Calculations on α-titanium(III) oxide with PBEsol yield a formation energy from the elements of -3.00 eV per atom. Measurements on it find a formation enthalpy of -1519.8 kJ/mol (298 K).
With r²SCAN, we obtain for Sc3Pd3Zn2 (P63/mcm) a formation energy from the elements of -0.70 eV per atom.
With r²SCAN+rVV10, we obtain for C5H3Ag2N2O5V (P-1) a formation energy from the elements of -0.67 eV per atom.
With AM05, we obtain for Ti2TaNbCo4Al4 (Cm) (remark: doubtful: it includes the strain energy of another functional's geometry) a formation energy from the elements of -0.33 eV per atom.
Calculations on WRu2Si (P4/mmm) with HSE06 (remark: doubtful: it includes the strain energy of another functional's geometry) yield a formation energy from the elements of -0.47 eV per atom.
With r²SCAN, we obtain for Ti4Ta3C4N3 (R-3m) a formation energy from the elements of -1.27 eV per atom.
Calculations on cristobalite-type PNO (I212121) with RPA@r²SCAN yield a formation energy from the elements of -1.15 eV per atom. When PNO (alloy, I-42d) is measured, the formation enthalpy is -371.7 kJ/mol, or -1.284 eV/atom (298 K, high-temperature solution calorimetry in sodium molybdate melt).
Calculations on Hf2TaRh5 (Pbam) with r²SCAN yield a formation energy from the elements of -0.86 eV per atom.